First-principles data

monoclinic Li<sub>3</sub>Ge<sub>2</sub>Si<sub>4</sub>N<sub>9</sub> (space group Cm) / DFT (r2SCAN) / volume: 10.1 Å³/atom
rock-salt CdTe / DFT (PBEsol) / volume: 27.1 Å³/atom; vs expt.: CdTe (F-43m): volume 34.01 Å³/atom (diffraction)
triclinic Hg<sub>7</sub>O<sub>6</sub>Cl<sub>2</sub> (space group P-1) / r²SCAN+rVV10 / volume: 18.1 Å³/atom
tetragonal Li<sub>2</sub>Ag<sub>3</sub>Ni<sub>2</sub>F<sub>10</sub> (space group I4/mmm) / r²SCAN+U / volume: 12.4 Å³/atom
tetragonal CdPdCl<sub>4</sub> (space group P-42c) / DFT (r2SCAN) / volume: 26.6 Å³/atom
Li2Zn3Al3 (space group F-43m) / DFT (r2SCAN) / volume: 17.6 Å³/atom
rosiaite-type SrSb<sub>2</sub>O<sub>6</sub> / DFT (r2SCAN) / volume: 14.5 Å³/atom; vs expt.: volume 14.35 Å³/atom (294 K, diffraction)
tetragonal ZrMnAs (space group P4/nmm) / DFT (r2SCAN) / volume: 16.2 Å³/atom
rhombohedral KInO<sub>2</sub> (space group R-3m) / DFT (r2SCAN) / volume: 14.5 Å³/atom
hexagonal La<sub>2</sub>O<sub>3</sub>, uniaxially strained by +1% along [11-20] / PET-MAD-S 1.6 (machine-learned potential) / volume: 16.3 Å³/atom; vs expt.: unstrained La2O3 (Ia-3): volume 18.62 Å³/atom (diffraction)
HfSiC2 (space group R3m) / optB88-vdW / volume: 13.1 Å³/atom
1T-SnS<sub>2</sub> / PBE+D3(BJ) / volume: 22.5 Å³/atom
AlAs, under 1.5 GPa / PET-OMat-S (machine-learned potential) / volume: 23.1 Å³/atom; vs expt.: AlAs (F-43m) at ambient pressure: volume 22.67 Å³/atom (diffraction)
rutile RuO<sub>2</sub>, under biaxial strain of +3% in the (001) plane / DFT (PBEsol) / volume: 10.6 Å³/atom; vs expt.: unstrained RuO2 (P42/mnm): volume 10.45 Å³/atom (diffraction)
M'-LuTaO<sub>4</sub> (space group P2/c) / DFT (PBEsol) / volume: 11.7 Å³/atom; vs expt.: volume 11.92 Å³/atom (diffraction)
MgCdSe2 (space group P3m1) / DFT-LDA / volume: 26.2 Å³/atom
InSnSbO6 (space group Cm) / hybrid DFT (HSE06) / volume: 12.9 Å³/atom
InGa2AlSb4 (space group Pmm2) / PET-OMat-S (machine-learned potential) / volume: 31.6 Å³/atom
InSb / PBE+D3 / volume: 36.0 Å³/atom; vs expt.: volume 34.12 Å³/atom (diffraction)
orthorhombic LiHF<sub>2</sub> (space group Pnnm) / DFT (r2SCAN) / volume: 7.8 Å³/atom
NiAs-type NiSb / MACE-MPA-0 (machine-learned potential) / volume: 17.7 Å³/atom; vs expt.: volume 17.22 Å³/atom (diffraction)
LiZnP (space group F-43m) / rev-vdW-DF2 / volume: 15.8 Å³/atom; vs expt.: volume 16.08 Å³/atom (diffraction)
hexagonal YAuSb (space group P6<sub>3</sub>/mmc) / DFT (r2SCAN) / volume: 24.6 Å³/atom
HfMoCN (space group P3m1) / DFT (PBEsol) / volume: 11.0 Å³/atom